First-principles data

rhombohedral bismuth iron oxide (R3c) by HSE06 with independent particles, at long wavelengths → zero-frequency IPA birefringence from the HSE06 band structure 0.084, independent-particle refractive index n(λ → ∞) from the HSE06 band structure 2.39 [measured: size of the birefringence 0.34 (at 550 nm, optically negative, 297 K, retardation measured on an oblique cut); BiFeO3 (R3c): refractive index 2.91 (at 1550 nm, 298 K, polycrystalline film, graded-index model, spectroscopic ellipsometry)]